Calculated properties

Crystal & Space group & Case & Theory & Remark & Maximum zone-center phonon frequency (no LO-TO splitting) [cm⁻¹] & experiment \\
\hline
wolframite InTaO$_4$ & - & - & hybrid DFT (HSE06) & without LO-TO splitting & 831 & highest zone-centre phonon = 829 cm⁻¹ (powder, Raman scattering) \\
CsSbSTe & R3m & - & SevenNet-l3i5 (machine-learned potential) & without LO-TO splitting & 193 & - \\
Rb$_3$K$_3$OTe$_2$ & Fmm2, no. 42 & - & DFT-PBEsol & without LO-TO splitting & 319 & - \\
MgZnSe$_2$ & R3m, no. 160 & at 6 GPa & DFT-PBEsol & without LO-TO splitting & 338 & - \\
FeON & I4/mmm & - & DFT (r2SCAN) & without LO-TO splitting & 2040 & - \\
MgZnS$_2$ & I$\bar{4}$2d, no. 122 & uniaxial strain ∥ [110]: +1% & hybrid DFT (HSE06) & without LO-TO splitting & 349 & - \\
ZnCd$_2$HgS$_4$ & P$\bar{4}$2m, no. 111 & - & hybrid DFT (HSE06) & without LO-TO splitting & 297 & - \\
Y6Ge3Se2S & C2/m & +0.75% biaxial strain in the (001) plane & DFT-PBEsol & without LO-TO splitting & 223 & - \\